{"compound": "a-Hf-La-Al-O (cation ratio Hf:La:Al = 48:38:14)", "method": "r²SCAN+rVV10", "remark": "a learned potential made the glass", "density ρ [g cm⁻³]": 7.336, "Young's modulus of elasticity [GPa]": 111.072, "average cation CN": 6.227, "average bond length [angstrom]": 2.234, "formation energy [eV per atom]": -3.691}
{"compound": "triclinic CaMn2(P2O7)2", "space_group": "P1", "method": "r²SCAN+U", "net magnetic moment μ [Bohr magnetons per atom]": 0.00}
{"compound": "monoclinic Mg3PdO2(BO3)2", "space_group": "C2/m", "system": "calculated at 300 K", "method": "r2SCAN meta-GGA", "κ_L,a [W/(m K)]": 13, "lattice thermal conductivity along the b axis [W/(m K)]": 38, "κ_L,c [W/(m K)]": 24}
{"compound": "monoclinic SrGe(AsO4)2", "space_group": "C2/m", "method": "r2SCAN meta-GGA", "stiffness coefficient c46 [GPa]": -14.9}
{"compound": "tetragonal Ga3Ge", "space_group": "P4/mmm", "method": "r2SCAN meta-GGA", "volume [A^3/atom]": 18.3}
{"compound": "CuAu-ordered CuInS2", "space_group": "P-4m2", "system": "fluorine dopant on a sulfur site, Δμ at the growth limit of lowest defect ΔH_f", "method": "r²SCAN with HSE06 band edges", "remark": "further charges may be stable", "charge-state +1 formation energy (E_F at the VB maximum) [eV]": 0.31, "charge-state -1 formation energy (E_F at the VB maximum) [eV]": 2.43}
{"compound": "tetragonal ZrS", "space_group": "P4/nmm", "method": "HSE06 hybrid DFT", "electronic density of states near the Fermi level (within about 0.4 eV) [states/eV per atom]": 0.501}
{"compound": "monoclinic Rb5Hg2F12", "space_group": "C2/m", "method": "HSE06 hybrid DFT", "size of the largest magnetic moment inside any fluorine atomic sphere [μB]": 0.48, "size of the largest magnetic moment inside any mercury atomic sphere [μB]": 0.16}
{"compound": "monoclinic TeSe2", "space_group": "C2", "method": "rVV10", "remark": "doubtful: it relaxed to a cell whose proportions differ from the given one's by over 8%; without LO-TO splitting", "maximum zone-center phonon frequency (no LO-TO splitting) [1/cm]": 167}
{"compound": "tetragonal V2WMo5", "space_group": "I4/mmm", "method": "r2SCAN meta-GGA", "reflectance at 450 nm [%]": 57, "reflectance at 550 nm [%]": 58, "reflectance at 633 nm [%]": 60, "reflectance at 650 nm [%]": 61}
{"compound": "triclinic Au8InSb4", "space_group": "P-1", "system": "121Sb Mössbauer resonance", "method": "r2SCAN meta-GGA", "site-averaged isomer shift δ_IS (rel. to InSb) [mm/s]": -2.00}
{"compound": "triclinic Ac4MgCr3O12", "space_group": "P-1", "method": "r²SCAN+U", "Mg-site V_zz [×10²¹ V/m²]": -1.03, "η_Q(Mg)": 0.05, "magnitude of the Mg quadrupole coupling constant [MHz]": 4.96, "highest-frequency Mg NQR line [MHz]": 1.49}
{"compound": "tetragonal CePaN2Te", "space_group": "I4mm", "method": "r2SCAN meta-GGA", "effective DOS N_v (T = 300 K) [per cm³]": 3.1e+21, "valence-band separation E_v1 − E_v2 within the VBM spin channel [eV]": 1.26, "energy separation between the spin-up and spin-down valence-band maxima [eV]": 1.31}
{"compound": "orthorhombic Li8P2S", "space_group": "Immm", "method": "r²SCAN shifted to the HSE06 gap", "computed E_onset − E_g [eV]": 0.78, "E_onset (direct absorption, α = 10/μm) [eV]": 3.83, "α_dir(589 nm) [per μm]": 0.00, "theoretical maximum power conversion efficiency of a 0.5 μm thick solar cell from direct absorption [%]": 6.0}
{"compound": "monoclinic CuV2Te4", "space_group": "Pm", "method": "r2SCAN meta-GGA", "3d orbital population per Cu atom (occupied states)": 9.8, "DOS-weighted average of E − E_F over occupied Cu 3d states [eV]": -2.64, "3d orbital population per V atom (occupied states)": 3.8, "DOS-weighted average of E − E_F over occupied V 3d states [eV]": -1.44, "5s orbital population per Te atom (occupied states)": 1.8, "DOS-weighted average of E − E_F over occupied Te 5s states [eV]": -11.14}
{"compound": "rhombohedral Lu2BiSbO6", "space_group": "R3", "method": "r2SCAN meta-GGA", "remark": "doubtful", "m_h* (harmonic average over directions) [m_e]": 3.973}
{"compound": "orthorhombic KCaCl3", "space_group": "Cmcm", "method": "r²SCAN+rVV10", "DOS effective mass m_d* of the conduction band [m_e]": 1.0, "conduction-band effective DOS at 300 K [per cm³]": 2.5e+19, "energy separation between the two lowest conduction bands [eV]": 0.12, "effective mass of holes [m_e]": 3.1, "m*_DOS,h [m_e]": 2.7, "effective DOS N_v (T = 300 K) [per cm³]": 1.1e+20}
{"compound": "LaPbBi2", "space_group": "P4/mmm", "method": "DFT-LDA", "stiffness matrix element C44 [GPa]": 37.01, "Poisson's ratio (Hill)": 0.340, "longitudinal sound velocity v_l (polycrystalline) [km/s]": 2.887, "aggregate shear-wave velocity V_S [km/s]": 1.422, "elastic-constant Debye temperature T_D [K]": 154.3}
{"compound": "cubic Sr3Pd6In2", "space_group": "Im-3m", "method": "r2SCAN meta-GGA", "interband ε_2 at 0.5 eV": 86, "interband ε_2 at 0.75 eV": 35, "interband ε_2 at 1 eV": 24, "interband ε_2 at 1.25 eV": 24, "interband ε_2 at 1.5 eV": 18, "interband ε_2 at 2 eV": 12}
{"compound": "triclinic SrCu(CO3)2", "space_group": "P-1", "method": "r2SCAN meta-GGA", "stiffness coefficient c11 [GPa]": 210, "stiffness coefficient c12 [GPa]": 67.3, "stiffness coefficient c13 [GPa]": 56.8, "stiffness coefficient c22 [GPa]": 86.0, "stiffness coefficient c23 [GPa]": 46.2, "stiffness coefficient c33 [GPa]": 77.0}
{"compound": "tetragonal Zr4IrCu", "space_group": "P4/mmm", "method": "r²SCAN+SOC", "volume [A^3/atom]": 19.5}
{"compound": "BaCuPuTe4", "space_group": "P21/m", "method": "r²SCAN+rVV10", "avg. Bader charge (Ba) [e]": 1.39, "avg. Bader charge (Cu) [e]": 0.15, "avg. Bader charge (Pu) [e]": 1.59, "avg. Bader charge (Te) [e]": -0.78}
{"compound": "Si5C3Sn2", "space_group": "Imm2", "method": "HSE06 hybrid DFT", "computed band gap [eV]": 0.00}
{"compound": "orthorhombic RbYMgTe3", "space_group": "Cmcm", "method": "r²SCAN+rVV10", "bulk modulus K [GPa]": 22}
{"compound": "trigonal InAl3Sb3As", "space_group": "P3m1", "system": "(11-20) biaxial strain, ε = -1%", "method": "r2SCAN meta-GGA", "length of lattice vector a [angstrom]": 4.309, "lattice parameter c [angstrom]": 14.18, "density ρ [g cm⁻³]": 4.592, "avg. NN distance r_NN [angstrom]": 2.605, "shortest bond length from Sb to its first coordination sphere [angstrom]": 2.645, "longest Sb–neighbour distance in the first coordination sphere [angstrom]": 2.799}
{"compound": "Au (100) [Fm-3m] contact on Y3GaO6 (110) [Cmc21]", "method": "r²SCAN+rVV10 with HSE06 band edges", "remark": "this method failed a lab check: a barrier's change between two metals on one substrate", "electron injection barrier [eV]": 2.85, "hole injection barrier [eV]": 2.58}
{"compound": "tetragonal Ta4CoAl", "space_group": "P4/mcc", "method": "r2SCAN meta-GGA", "volume [A^3/atom]": 16.4}
{"compound": "SnBr4", "space_group": "I-42m", "method": "PBEsol+D3", "volume [A^3/atom]": 32.3, "experimental value": "SnBr4 (P21/c): volume 38.96 Å³/atom (diffraction)"}
{"compound": "BaBi2F12", "space_group": "P-1", "system": "holes", "method": "r²SCAN + spin-orbit coupling", "remark": "The holes are so heavy that they may hop rather than move in bands, which the calculation assumes", "peak thermoelectric power factor per relaxation time at 300 K [×10¹⁰ W/(m K² s)]": 6.7}
{"compound": "monoclinic Hf5Zr2N2", "space_group": "C2/m", "method": "r2SCAN meta-GGA", "stiffness coefficient c11 [GPa]": 213, "stiffness coefficient c12 [GPa]": 119, "stiffness coefficient c13 [GPa]": 91.8, "stiffness coefficient c22 [GPa]": 237, "stiffness coefficient c23 [GPa]": 109, "stiffness coefficient c33 [GPa]": 202}
{"compound": "orthorhombic Cs2KScAs2", "space_group": "Ibam", "method": "HSE06 hybrid DFT", "computed lowest direct bandgap [eV]": 1.87, "computed band gap with SOC [eV]": 1.87}
{"compound": "monoclinic Sr2NbVO6", "space_group": "C2/m", "method": "r²SCAN+U", "Nb–O nearest-neighbor distance [angstrom]": 1.96, "V–O nearest-neighbor distance [angstrom]": 1.97, "Sr–O nearest-neighbor distance [angstrom]": 2.63}